Computed values

Compound  Space group  System  Theory  Remark  Result  measured
Ca11Au4Sn9  Cmmm, No. 65  -  DFT (r2SCAN)  -  worst-axis ρ0λ 74.0 ×10⁻¹⁶ Ω m²  -
Co12Cu3Pd  P-6m2, No. 187  -  PET-OMat-S (machine-learned potential)  -  isotropic shear modulus μ (Hill approximation) 74.79 GPa; E_VRH 196.2 GPa; elastic modulus C11 296.3 GPa; elastic modulus C12 141.5 GPa; elastic modulus C13 94.78 GPa; elastic modulus C33 311.0 GPa  -
FeOCl  Pmmn, No. 59  -  optB86b-vdW  -  spin magnetic moment of Fe 3.37 μ_B  -
Hf2Ti3Fe8Sb3  Pm-3m, No. 221  double counting: fixed, bands: r2scan, kelvin: 600  r2SCAN+DMFT at 600 K with a fixed double counting  -  magnetic-ion share of the DMFT DOS at the gap edge where that share is smaller (0 if gapless or if a wide band sets the gap) 0.00 %  -
Ti6CO2  Pnnm, No. 58  -  DFT (r2SCAN)  -  average QTAIM charge of Ti 0.85 e; average QTAIM charge of C -2.17 e; average QTAIM charge of O -1.48 e  -
Ba8AuSn2  C2/m, No. 12  -  DFT (r2SCAN)  -  E above hull 55 meV/atom; crystal binding energy relative to isolated atoms 2.91 eV per atom; calculated density 5.14 g/cm³; formation enthalpy with spin-orbit coupling -0.523 eV per atom  -
Sc4RhPd2Zn  R-3m, No. 166  -  DFT (r2SCAN)  -  Vzz(Zn) 0.18 ×10²¹ V/m²; η of the EFG at Zn 0.00; size of the Zn NMR quadrupolar coupling CQ 0.526 MHz; highest ν_NQR(Zn) 0.158 MHz  -
Ba2PoO4  I4/mmm  -  r2SCAN shifted to the HSE06 gap  -  ordinary index no at 589 nm (E ⊥ c) 2.29; refractive index nc at 589 nm 2.36  -
Ca2LaO3  P-3m1  -  DFT (PBEsol)  -  frequency of the lowest Γ-point optical mode (negative values denote imaginary frequencies) 117.5 cm⁻¹  -
CsKH4  P1, No. 1  -  DFT (r2SCAN)  -  effective electron mass along a direction 3° from [010] 0.62 m_0; electron effective mass at 8° from the normal to the bc plane 0.87 m_0; electron m* at 10° relative to the a–b plane normal 1.2 m_0  -
Bi2Se3  P2_1/m, No. 11  -  r2SCAN+rVV10  -  calculated density 7.12 g/cm³; energy relative to competing phases 13 meV/atom; crystal binding energy relative to isolated atoms 3.07 eV per atom  Bi2Se3 (R-3m): density 7.27 g/cm³ (solid at its melting point), cohesive energy 2.62 eV per atom (heats of formation)
AlB2-type YB2  -  -  r2SCAN+D3(BJ)  -  mean atomic volume 12.0 Å³ per atom  volume 12.12 Å³/atom (diffraction)
zircon-type LuPO4  -  -3% uniaxial strain along [001]  HSE06+BSE  doubtful  Eb (lowest direct exciton) 2.326 eV; excitation energy of the lowest-lying bright excitonic state 5.925 eV; refractive index at λ = 589 nm from the Bethe–Salpeter equation 1.859  unstrained LuPO4 (I41/amd): refractive index 1.855 (at 589 nm, along c)
PI3  P-31m, No. 162  -  r2SCAN+rVV10  -  ΔHf -0.01 eV per atom  PI3 (P63): formation enthalpy -10.9 kcal/mol (298 K, relative to white phosphorus)
BiScIrO6  P-31c, No. 163  at 600 K  DFT (r2SCAN)  -  median mean free path of heat carriers 4.1 nm; v_median of heat-carrying phonons 2.0 km s⁻¹; median relaxation time of heat-carrying phonons 2.2 ps  -
Hf3IrCu2(10-12)  P-3m1, No. 164  -  DFT (r2SCAN)  -  vacuum work function 4.08 eV  -